According to r2SCAN+rVV10, an O1 Zr3(11-26) slab (R-3c, No. 167) has a surface energy γ of 2.24 J m-2.

At the Boltzmann equation in r2SCAN+U, with Cu's mass set to 12 level, rhombohedral cuprous ferrite (temperature: 300, mass of: Cu, mass: 12.0) (remark: without scattering by spins) shows a lattice thermal conductivity along the b axis at room temperature (BTE, r2SCAN+U) with the atomic mass of one element modified of 22.19 W m-1 K-1 and a lattice thermal conductivity along the c axis at room temperature (BTE, r2SCAN+U, one element's mass altered) of 24.42 W m-1 K-1.

At the r²SCAN level, Ba2 Hf1 N4 Ti1 (P4mm, No. 99) (remark: without LO-TO splitting) shows a highest optical phonon frequency at Γ of 784 cm-1.

At the G0W0+BSE level, Ba1 O6 Pt1 Se1 (P312, No. 149) (on the lattice of BaPtTeO6) shows a refractive index at 589 nm including excitonic effects of 2.152.

At the PET-OMat-S (machine-learned potential) level, In1 Y1 (Cmcm, No. 63) shows a cell volume per atom of 28.1 Å^3/atom. In experiments on In1 Y1 (Pm-3m), the volume is 27.65 Å³/atom (diffraction).

According to r2SCAN shifted to the HSE06 gap, Cu2 O5 Pr2 (Pbam, No. 55) has an a-axis refractive index at 589 nm of 2.48, an index of refraction for b-polarized light (589 nm) of 2.37 and an index of refraction for c-polarized light (589 nm) of 2.77.

At the r²SCAN level, Al2 Sc1 Ti1 (P4/mmm, No. 123) shows a mean imaginary part of the interband dielectric function from 800 to 2500 nm of 26.

According to r²SCAN, Ge1 Ta1 W1 (P-62m, No. 189) has an intraband plasma frequency of 2.56 eV, a r.m.s. Fermi speed of 3.71 ×10⁵ m/s, a product of resistivity and mean free path of 29.0 ×10⁻¹⁶ Ω m², a smallest intraband plasma frequency of 2.08 eV, a Drude plasma energy (maximum over directions) of 3.33 eV and a ρλ along the most favorable axis of 17.0 ×10⁻¹⁶ Ω m².

According to GGA-PBEsol, Mn1 Zn1 (P4/mmm, No. 123) has a cell volume per atom of 12.7 Å^3/atom. In experiments on Mn1 Zn1 (Pm-3m), the volume is 14.47 Å³/atom (diffraction).

At the r2SCAN+rVV10 level, B4 Ce4 I5 (C2/m, No. 12) shows a cell volume per atom of 30.5 Å^3/atom.

At the r2SCAN+rVV10 level, Rb2S2 (P-62m) shows an E above hull of 0.0 meV/atom, a cohesive energy (E_coh) of 3.06 eV atom⁻¹ and a mass density of 2.88 g/cm3. Experiment gives Rb2S2 (phase not stated) a density of 2.79 g/cm³.

According to PET-OMat-S (machine-learned potential), Ge1 In1 Sc1 (Cmcm, No. 63) has a formation energy of -0.40 eV atom⁻¹.

At the r2SCAN+rVV10 with HSE06 band edges level, W(110) on zircon-type HfSiO4(100) shows an electron injection barrier of 2.53 eV.

At the a photodiode's simulation (drift-diffusion, with HSE06's gap and AMSET on r2SCAN's bands) level, germania (Fdd2, No. 43) shows a bandwidth × quantum efficiency of 0.00 GHz.

According to r²SCAN, B2 PdAl (Pm-3m) has a distance between the nearest palladium and aluminum atoms of 2.64 Å.

According to r²SCAN, Nb3Rh4Sb4 (P-43m) has a bulk modulus B0 of 142 GPa.

According to r2SCAN+rVV10, Ba5 P1 Pd1 (P21/m, No. 11) has a cell volume per atom of 47.1 Å^3/atom.

According to r²SCAN, potassium hexafluorohafnate (Fm-3m, No. 225) has a mass density of 4.00 g/cm3, an energy relative to competing phases of 92 meV/atom and a cohesive energy (E_coh) of 5.10 eV atom⁻¹. When K2HfF6 (C2/c) is measured, the density is 4.76 g/cm³.

At the r2SCAN+rVV10 level, CaIn2As2 (P63/mmc) shows a mh (∥ ab) of 0.70 m_0 and an effective hole mass along the crystallographic c axis of 0.052 m_0.

At the rVV10 level, skippenite (Bi2Se2Te) (R-3m, No. 166) (+3.6% uniaxial strain along [0001], other dimensions held) shows a hole conductivity effective mass (directional harmonic mean) of 0.278 m_0, a total energy per atom referenced to zero strain of 5.027 meV/atom and an applied uniaxial stress (σ > 0 for tension) of 1.277 GPa.

According to r²SCAN, Al1 Mg2 N4 Ta1 (Pmn21, No. 31) (at 300 K) has a lattice thermal conductivity along the a axis of 53 W m-1 K-1, a lattice thermal conductivity along [010] of 42 W m-1 K-1 and a c-axis lattice thermal conductivity of 49 W m-1 K-1.

At the r²SCAN level, In1 Sc1 Y2 (P4/mmm, No. 123) shows a logarithmic volume derivative of the magnetic moment of 0.47.

According to r2SCAN+rVV10, KYb(C2O4)2·4H2O (C2/c, No. 15) has a number of electrons in occupied 1s states per H atom of 0.4, a mean energy of the filled hydrogen 1s states measured from the valence band edge of -6.23 eV, a number of electrons in occupied 2p states per C atom of 1.9, a mean energy of the filled carbon 2p states measured from the valence band edge of -6.35 eV, a number of electrons in occupied 2p states per O atom of 4.8 and a mean energy of the filled oxygen 2p states measured from the valence band edge of -3.16 eV.

According to r²SCAN, Na2 Ni1 O3 (Fddd, No. 70) has a r2SCAN band gap without spin-orbit coupling of 1.21 eV.

At the r²SCAN level, Au7 Pd5 (C2/m, No. 12) shows a free-carrier plasma energy without interband screening of 5.65 eV, a minimum Drude plasma frequency over polarization directions of 4.99 eV, a lowest plasmon energy ħω_pl of 22.57 eV, a quasi-static Q_LSPR (−ε1/ε2) at 633 nm of 0.45, a solar absorptance at zero transmittance of 35 % and a daylight transmission at 10 nm thickness of 27 %.

At the LDA level, Cu4 P1 (I4/m, No. 87) shows a density of states N(E) averaged over approximately EF ± 0.2 eV of 0.283 states/eV per atom.

According to r2SCAN with HSE06 band edges, H_i in Ba1 O8 P2 Zn2 (P21/c, No. 14) (in the growth that favours it most) has an energy of formation for net charge +1 with the electron chemical potential at the VBM of -1.84 eV, an energy of formation for net charge 0 with the electron chemical potential at the VBM of 3.07 eV and an energy of formation for net charge -1 with the electron chemical potential at the VBM of 6.41 eV.

According to HSE, 2H-barium nickelate (+2% biaxial strain in the (11-20) plane) (remark: doubtful) has a hole conductivity effective mass (directional harmonic mean) of 2.530 m_0.

According to GGA-PBEsol, Ge2 Pb1 S3 (P21/m, No. 11) has a cell volume per atom of 21.5 Å^3/atom.

At the HSE06+SOC level, Ag3 Cs1 S2 (C2/m, No. 12) shows a Seebeck coefficient at zero doping and 900 K with 1/τ(E) ∝ DOS(E) of -715 μV/K.

According to r²SCAN, Ga1 Ir2 Y2 (C2/c, No. 15) has an absorption cross section per unit volume of a small sphere in water from 400 to 700 nm of 15 μm²/μm³ and an absorption cross section per unit volume of a small sphere in water from 700 to 1350 nm of 5.5 μm²/μm³.

According to r²SCAN, Au2 Ca1 Sc1 (P4/mmm, No. 123) has an absorption cross section per unit volume of a small sphere in water from 400 to 700 nm of 30 μm²/μm³ and an absorption cross section per unit volume of a small sphere in water from 700 to 1350 nm of 7.4 μm²/μm³.